Simulation summary

Compound; Symmetry; System; Functional; Remark; Result; observed
Sr2AcPaAs4; P2/m, no. 10; -; r2SCAN+rVV10; -; "ΔE_hull 40 meV per atom; cohesion energy 4.83 eV per atom; mass density 6.50 g/cm³; E_form (SOC) -1.486 eV per atom"; -
K2AcBiTe4; P2/m, no. 10; -; r2SCAN+rVV10; -; me* 0.29 m0; -
PrTeCl; P4/nmm, no. 129; -; r2SCAN + SOC; The undoped crystal's own electrons and holes change the coefficient by 10 μV/K or more up to 10¹⁸ per cm³ at 600 K and up to 10¹⁹ at 900 K, and the second set's often at heavier doping and lower temperature too. Those values hang on the gap, and on giving electrons and holes the same relaxation time. r2SCAN usually makes a gap too narrow. In the DFT code and without spin-orbit coupling, HSE06 gives these bands a gap of 1.01 eV; "undoped a-axis Seebeck coefficient at 300 K 82 μV K⁻¹; undoped a-axis Seebeck coefficient at 600 K -4 μV K⁻¹; undoped a-axis Seebeck coefficient at 900 K -40 μV K⁻¹; Seebeck tensor component Scc at 300 K without doping -443 μV K⁻¹; Seebeck tensor component Scc at 600 K without doping -236 μV K⁻¹; Seebeck tensor component Scc at 900 K without doping -154 μV K⁻¹"; -
Ni(111) on BeO(11−20); -; -; r2SCAN+rVV10 with HSE06 band edges; -; ΦBn 5.15 eV; -
NpSeO5; P2_1/m, no. 11; free-standing 2D crystal, N = 2 layers; r2SCAN+D3(BJ); doubtful; cleavage energy 0.45 J/m2; -
Sr2Ir2CuSi3; Amm2, no. 38; -; Eliashberg theory (on r2SCAN's linear response, with PBEsol's spin-orbit correction); -; "γ (r2SCAN, with SOC correction if any) 9.37 mJ/(mol K²); Tc (anisotropic Eliashberg, r2SCAN, any SOC correction included) 0.0 K; electron-phonon coupling constant λ 0.30; Tc (isotropic Migdal–Eliashberg) 0.0 K; r2SCAN λ⟨ω²⟩ with spin-orbit correction where applied 211 meV²; ω_log (r2SCAN, with any SOC correction) 20.7 meV"; -
Mg8Au2Ge; Immm, no. 71; -; DFT (r2SCAN); -; "real part of the dielectric function at 633 nm 4.7; ε2 at 633 nm 30"; -
rhombohedral MoS2(0001)/B(10-11) interface; -; -; r2SCAN+rVV10; -; "smallest cross-interface atomic separation 1.94 Å; interfacial dipole energy 0.124 eV"; -
Te2O5; P2_12_12, no. 18; -; hybrid DFT (HSE06); -; formation energy from the elements -0.87 eV per atom; -
Mn2Pt9Cu; P4/mmm, no. 123; -; DFT (r2SCAN); -; "magnitude of CQ(Cu) 2.20 MHz; Cu NQR frequency ν_NQR (highest line) 1.10 MHz"; -
Ag2NiCl4; Cmmm, no. 65; -; r2SCAN+U shifted to the HSE06 gap; -; "static refractive index n(0) 1.90; high-frequency dielectric constant 3.62; index of refraction n for 589 nm light 1.94; long-wavelength birefringence 0.014; Δn at 589 nm 0.016; Abbe number 30"; -
Rb3Pr3ZrS8; R-3m; -; r2SCAN+rVV10 shifted to the HSE06 gap; -; "refractive index for 589 nm light polarised normal to the c axis 2.42; c-axis refractive index at 589 nm 2.20"; -
LaScZn17; R3m, no. 160; -; DFT (r2SCAN); -; "electron occupation of the 5d subshell per lanthanum atom 3.5; occupied La 5d band centre relative to EF -2.19 eV; electron occupation of the 4f subshell per lanthanum atom 0.2; occupied La 4f band centre relative to EF -1.78 eV; electron occupation of the 3d subshell per scandium atom 2.3; occupied Sc 3d band centre relative to EF -1.51 eV"; -
ZrTaFe2; P4/mmm; -; DFT (r2SCAN); doubtful; spin polarization around the Fermi energy 15.23 %; -
Zr2NiIr; Pmn2_1, no. 31; -; DFT (r2SCAN); -; "plasma frequency 3.28 eV; √⟨v_F²⟩ 2.91 ×10⁵ m/s; product of electrical resistivity ρ and carrier mean free path λ 14.2 ×10⁻¹⁶ Ω m²; plasma frequency along the direction where it is lowest 3.06 eV; maximum plasma frequency 3.49 eV; ρλ product along the best axis 13.0 ×10⁻¹⁶ Ω m²"; -
NiPtCu; P4/nmm, no. 129; -; DFT (r2SCAN); -; "slope of ln(magnetic moment) vs. ln(volume) 1.05; bulk modulus B 205 GPa"; -
YCuOSe; P4/nmm; at 2.5 GPa; DFT (r2SCAN); -; "frequency of the lowest Γ-point optical mode (negative values denote imaginary frequencies) 65.27 1/cm; relative permittivity εr (electronic contribution, averaged over directions) 7.026; direction-averaged n(0) 2.651"; -
Mn2Hg2SeTe3; P3m1; -; DFT (PBEsol); not the ground state; frequency of the lowest Γ-point optical mode (negative values denote imaginary frequencies) 20.24 1/cm; -
Ga2B4N3P3; C222, no. 21; -; hybrid DFT (HSE06); -; calculated Eg (direct) 1.237 eV; -
Sc3Bi2Te; C2/m, no. 12; -; r2SCAN+rVV10; -; "G 39.6 GPa; E-modulus 99.2 GPa; Poisson coefficient 0.25; mass density 7.17 g/cm³; bulk modulus B 66.7 GPa; universal anisotropy index A^U 1.0"; -
Rh2CoSb (1 0 0); I4/mmm, no. 139; film 7.9 angstroms in thickness; DFT-LDA; -; calculated band gap Eg 0.00 eV; -
Sr2(SeO4)F2; C2/c, no. 15; evaluated at temperature T = 600 K; DFT (r2SCAN); -; "ω at 50% κph accumulation 59 1/cm; ω at 90% κph accumulation 333 1/cm"; -
CoPb2; I4/mcm, no. 140; spin polarization neglected; DFT (r2SCAN); -; "mass density 12.69 g/cm³; cohesion energy 3.04 eV per atom; D(EF) 0.671 per eV per atom"; -
M-NdTaO4; -; -; DFT (r2SCAN); -; "electron effective mass mn* (density of states) 1.4 m0; conduction band effective density of states Nc at 300 K 4.2e+19 per cm³; CB1–CB2 separation 0.28 eV; hole effective mass 2.2 m0; density-of-states mass md* for holes 2.7 m0; effective density of states in the valence band at 300 K 1.1e+20 per cm³"; -
SrMg2P2O8; P-3; -; r2SCAN+D4; -; "frequency of the lowest Γ-point optical mode (negative values denote imaginary frequencies) 73.47 1/cm; relative permittivity εr (electronic contribution, averaged over directions) 2.360; direction-averaged n(0) 1.536; signed birefringence (nε − nω) 0.003"; -
Zn4B6O13; I-43m, no. 217; boron vacancy; r2SCAN with HSE06 band edges; -; "zero-phonon energy for electron capture at a centre of charge 0 3.10 eV; classical CC-diagram barrier to nonradiative electron trapping by a defect of charge 0 0.01 eV"; -
Mg2HgCdS4; I-42m; Li on Hg's site; r2SCAN with HSE06 band edges; -; emission linewidth at 300 K for electron capture by the 0 charge state 0.51 eV; -
Be8Cd7PbSn16P32; P-4; (110) surface; DFT (r2SCAN); -; surface energy per unit area 0.72 J/m2; -
TiSi5O12; C2, no. 5; -; DFT (r2SCAN); -; formation energy from the elements -3.04 eV per atom; -
Ga2O3; Pbcn, no. 60; under uniaxial strain of +2% in the [001] direction; DFT (r2SCAN); without LO-TO splitting; top zone-centre optical mode 713 1/cm; unstrained Ga2O3 (monoclinic beta, C2/m): highest zone-centre phonon = 766.9 cm⁻¹ (single crystal, 293 K, polarized micro-Raman)
Er2ZnS4; Pnma, no. 62; -; DFT (r2SCAN); -; "EFG Vzz (Zn) -1.48 ×10²¹ V/m²; Zn-site field-gradient asymmetry parameter 0.77; magnitude of CQ(Zn) 4.36 MHz; Zn NQR frequency ν_NQR (highest line) 1.20 MHz"; -
CaZn2Ga2; I4/mmm, no. 139; -; DFT (r2SCAN); -; "average net Bader charge per Ca atom 1.39 e; average net Bader charge per Zn atom -0.14 e; average net Bader charge per Ga atom -0.56 e"; -